Computed values

When the (110) surface of LaNi3Zn2 (space group Cmcm) (6.1 Å film) is calculated with r²SCAN, the surface energy is 1.36 J/m2. In experiments on Li2Yb5O4(BO3)3 (P21/m), the volume is 11.65 Å³/atom (diffraction). When Li2Yb5O4(BO3)3 (space group P2_1/m) is calculated with r²SCAN, the volume is 11.6 Å³/atom. We ran r²SCAN+rVV10 on the (110) surface plane of Rb2TeSe4 (space group C2/m) and found that its surface ionization energy is 3.81 eV. We ran r²SCAN on the (110) surface plane of SrCaAuAl (space group Amm2) (7.8 Å film) and found that its work function is 3.08 eV. When a TeO3(0001) [R-3c]/CaSnO3(0001) [R-3] stack is calculated with r²SCAN+rVV10, the work of separation is 1.11 J/m², the shortest distance across is 2.27 Å and the interface dipole is 4.60 eV. When Na6AlF12 (space group R-3) is calculated with r²SCAN, the field gradient Vzz (Na) is 0.81 ×10²¹ V/m², the field gradient's asymmetry (Na) is 0.25, the quadrupole coupling size (Na) is 2.04 MHz, the highest NQR line (Na) is 1.03 MHz, the field gradient Vzz (Al) is 0.50 ×10²¹ V/m² and the field gradient's asymmetry (Al) is 0.00. When amorphous Zr40Y27Hf24Ti9 oxide is calculated with r²SCAN+rVV10 (remark: a learned potential made the glass), the density is 6.187 g/cm³, the Young's modulus is 122.032 GPa, the mean coordination of the cations is 6.382, the mean bond length is 2.160 Å and the formation energy is -3.709 eV/atom. When magnesium hafnate (space group R-3) (on the lattice of CdHfO3) is calculated with HSE, the calculated smallest direct gap is 5.995 eV. When ZrTa2N (space group I4/mmm) is calculated with r²SCAN, the volume is 15.7 Å³/atom. When AgCu2PS4 (space group Pmn2_1) (+1.6% biaxial strain in the (001) plane, other dimensions held) is calculated with r²SCAN (remark: without LO-TO splitting), the top optical phonon is 485 cm-1. We ran GGA-PBEsol on Ba2RuIrGa6 (space group Fm-3m) and found that its density of states within about 0.4 eV of the Fermi level is 0.368 states/eV per atom. When BaCrS2 (space group P4/nmm) is calculated with r²SCAN + SOC, the orbital moments (spins along c, Cr) is -0.023 μB.